DFT results

## BaSO3 (P21/m)
HSE results
theoretical electronic band gap: 5.8 eV

## C6H6AgBF4N4 (Pc)
HSE results
theoretical electronic band gap: 4.6 eV

## CaGaO4B (Ccc2)
HSE results
theoretical electronic band gap: 5.9 eV

## SrHAsO4 (P2/c)
HSE results
theoretical electronic band gap: 5.6 eV

## WLi3O4 (P2/c)
r²SCAN results
theoretical electronic band gap: 0.4 eV

## FeV2 (Fddd)
HSE03 results
theoretical electronic band gap: 0.0 eV

## CoZnF6 (R-3)
GW (G0W0 from r2SCAN) results
theoretical electronic band gap: 2.7 eV

## ZrS2 (P63mc)
HSE06+D3 results
theoretical electronic band gap: 1.9 eV
experiment: ZrS2 (phase not stated): band gap = 1.68 eV (indirect)

## In3AuBa2 (Cm), +3% biaxial strain parallel to (001)
r2SCAN+SOC results
theoretical electronic band gap: 0.0 eV

## tetradymite-type Bi2TeSe2
HSE06+D3 results
theoretical electronic band gap: 1.0 eV
experiment: Bi2TeSe2 (alloy, R-3m): band gap = 0.25 eV (ARPES at 10-80 K)

## LiP4N7 (Pmn21)
r²SCAN results
theoretical electronic band gap: 4.8 eV

## AlCu5S4 (I-4)
HSE results
theoretical electronic band gap: 2.4 eV

## InP (P63/mmc)
GGA-PBEsol results
theoretical electronic band gap: 0.0 eV
experiment: InP (sphalerite, F-43m): band gap = 1.35 eV (at Γ)

## beta-Y2Si2O7
HSE results
theoretical electronic band gap: 6.6 eV

## MoTi7 (P4/mmm)
HSE results
theoretical electronic band gap: 0.0 eV

## MnNiSi (P-62m)
r²SCAN results
theoretical electronic band gap: 0.0 eV

## iseite (Mo3Mn2O8)
r2SCAN+U results
theoretical electronic band gap: 2.0 eV

## In6Cu4Y (I-42m)
r²SCAN results
theoretical electronic band gap: 0.0 eV

## Sc3VO6 (R-3)
r2SCAN+U results
theoretical electronic band gap: 1.4 eV

## GePtO4 (I41md)
GGA-PBEsol results
theoretical electronic band gap: 0.8 eV

## KHI2 (C2/c)
TASK results
theoretical electronic band gap: 5.1 eV

## V2CdO4 (Cmcm)
HSE results
remark: not the ground state; doubtful: it relaxed to a cell whose proportions differ from the given one's by over 8%
theoretical electronic band gap: 2.2 eV

## PbO (Imm2), -0.8% biaxial strain parallel to (001)
PBEsol+D3(BJ) results
theoretical electronic band gap: 1.2 eV
experiment: unstrained PbO (α, P4/nmm): band gap = 1.96 eV (direct)

## LiBiSi2O6 (R3)
SOGGA results
theoretical electronic band gap: 3.4 eV